First-principles data

When Rb2PtCl6 (Fm-3m) is measured, the volume is 26.82 Å³/atom (diffraction). According to r2SCAN+rVV10, Rb2PtCl6 (Fm-3m) has a cell volume per atom of 26 Å³ per atom.

According to r2SCAN meta-GGA, Hf$_{2}$Ta$_{2}$Ir intermetallic (I4/mmm) has a formation energy of -0.4 eV/atom.

According to PET-OMAD-S (machine-learned potential), silver magnesium gallium selenide (AgMg$_{2}$GaSe$_{4}$) (I$\bar{4}$2m) has a cell volume per atom of 25 Å³ per atom.

According to G0W0+BSE, calcium ruthenium hydride (Ca$_{2}$RuH$_{6}$) (Fm$\bar{3}$m) has an index of refraction at 589 nm (excitons included) of 2.146.

At the r2SCAN meta-GGA level, As1 Si1 V2 (P$\bar{6}$m2) shows a net spin moment of 0.0 μB/atom.

According to r2SCAN meta-GGA, TiPd$_{5}$Al$_{2}$ intermetallic (I4/mmm) has a mean Bader basin volume V$_{Bader}$ of Ti of 10.0 Å³, a mean Bader basin volume V$_{Bader}$ of Pd of 18.7 Å³ and a mean Bader basin volume V$_{Bader}$ of Al of 6.1 Å³.

At the r2SCAN+rVV10 with HSE06 band edges level, a magnesium-on-gallium antisite (MgGa) in silver magnesium gallium selenide (AgMgGaSe$_{3}$) (Cm) (remark: further charges may be stable) shows a no. of unpaired electrons for defect charge 0 of 1 and a no. of unpaired electrons for defect charge -1 of 0.00.

At the r2SCAN+rVV10 level, potassium sodium ruthenium chloride (KNaRuCl$_{6}$) (P$\bar{3}$1c) shows a spacing between the uppermost valence band and the next one of like spin of 0.00 eV.

At the HSE06 hybrid DFT level, niobium molybdenum rhenium oxide (Nb$_{7}$Mo$_{4}$ReO$_{32}$) (P1) shows a cell volume per atom of 14 Å³ per atom.

According to r2SCAN+rVV10 shifted to the HSE06 gap, C$_{12}$H$_{10}$Dy$_{2}$O$_{16}$ (P$\bar{1}$) (remark: 4f levels left out) has an E$_{onset}$ (direct absorption, α = 1/μm) of 4.72 eV, a computed optical absorption onset relative to E$_{g}$ of 0.02 eV, an E$_{onset}$ (direct absorption, α = 10/μm) of 4.80 eV, a direct absorption coefficient at 589 nm of 0.00 per μm and a maximum theoretical PV efficiency for a 0.5-micrometer-thick absorber (direct absorption only) of 0.0 %.

At the r2SCANh level, In5GaAs6 (P31m) (on the lattice of In5GaP6) shows a computed minimum direct band gap of 1.219 eV.

At the r2SCAN meta-GGA level, ZrNbCo$_{2}$ intermetallic (P2$_{1}$/m) shows an average Zr Bader charge of 1.43 e, an average Nb Bader charge of 0.93 e and an average Co Bader charge of -1.18 e.

According to r2SCAN meta-GGA, Ga1 Li1 S1 Se1 (I2$_{1}$2$_{1}$2$_{1}$) ((001) in-plane biaxial strain of +0.75%) (remark: doubtful: two programs disagree under PBEsol) has a minimum distance from S to its nearest neighbors of 2.297 Å.

According to r2SCAN+rVV10, C3H5N3S (P21/c) has a Pugh's ductility index (B/G) of 2.35, a P-wave velocity V$_{P}$ of 3.48 km s⁻¹, a transverse sound velocity of 1.81 km s⁻¹, an average sound velocity of 2.03 km s⁻¹, a Debye characteristic temperature of 273 K and a minimum phonon thermal conductivity of 0.81 W/m-K.

At the r2SCAN+rVV10 level, Ag3 S4 Te1 (I$\bar{4}$2m) shows a plasma frequency ω$_{p}$ of 1.85 eV, a square root of the mean-square Fermi velocity of 2.79 ×10⁵ m/s, an electrical resistivity times electron MFP of 40.3 ×10⁻¹⁶ Ω m², a ħω_p,min of 1.25 eV, a ħω_p (max) of 2.09 eV and an electrical resistivity times electron mean free path (ρ·λ) for transport along the best axis of 31.4 ×10⁻¹⁶ Ω m².

At the r2SCAN with HSE06 band edges level, VSi$_{2}$ in contact with Si(110), with S segregated at the interface (remark: this method failed its lab check) shows a Φ$_{Bn}$ of 0.37 eV and a Φ$_{Bp}$ of 0.75 eV.